Simulation summary

optB88-vdW run on niobium(V) bromide (P1̄) finished: V/N = 31.0 Å³ per atom; vs expt.: volume 30.28 Å³/atom (215 K, diffraction)
vdW-DF2 run on InGe (F4̄3m) finished: V/N = 34.6 Å³ per atom
DFT-r2SCAN run on Bi₂Ga₄O₉ (P2₁2₁2) finished: V/N = 13.0 Å³ per atom; vs expt.: Bi2Ga4O9 (Pbam): volume 13.00 Å³/atom (diffraction)
DFT-r2SCAN run on potassium metaarsenate (P2₁2₁2₁) finished: V/N = 17.6 Å³ per atom; vs expt.: KAsO3 (P21/c): volume 17.39 Å³/atom (300 K, diffraction)
DFT-PBEsol run on ScRh₄Al₃ (Pmmm) finished: V/N = 14.0 Å³ per atom
DFT-r2SCAN run on MnFe₃ (P4/mmm) finished: V/N = 12.1 Å³ per atom
DFT-r2SCAN run on La₃Ti₂O₇ (I4/mmm) finished: V/N = 13.2 Å³ per atom
r2SCAN+rVV10 run on PtIr₂(NH₃)₁₀Cl₁₀ (C2/m) finished: V/N = 10.7 Å³ per atom; vs expt.: volume 11.07 Å³/atom (294 K, diffraction)
DFT-r2SCAN run on MnCrN₂ (I4̄2d) finished: V/N = 11.1 Å³ per atom
DFT-HSE06 run on InGa₆As₇ (R3m), -2.4% (0001) biaxial strain finished: V/N = 22.7 Å³ per atom
r2SCAN+rVV10 run on C₈H₁₂BClN₄Se₂Zn (P1̄) finished: V/N = 11.0 Å³ per atom
DFT-PBEsol run on Ag2Ga2S3Se (C2) finished: V/N = 21.7 Å³ per atom
DFT-r2SCAN run on WAl (P4/nmm) finished: V/N = 15.3 Å³ per atom
DFT (LDA) run on AgAuIn₄ (I422) finished: V/N = 21.0 Å³ per atom
r2SCAN+rVV10 run on Pt₂SiS₆ (P3̄1m) finished: V/N = 19.0 Å³ per atom
DFT-PBEsol run on sodium tetraselenoantimonate (I4̄2m) finished: V/N = 32.6 Å³ per atom; vs expt.: Na3SbSe4 (I-43m): volume 26.38 Å³/atom (diffraction)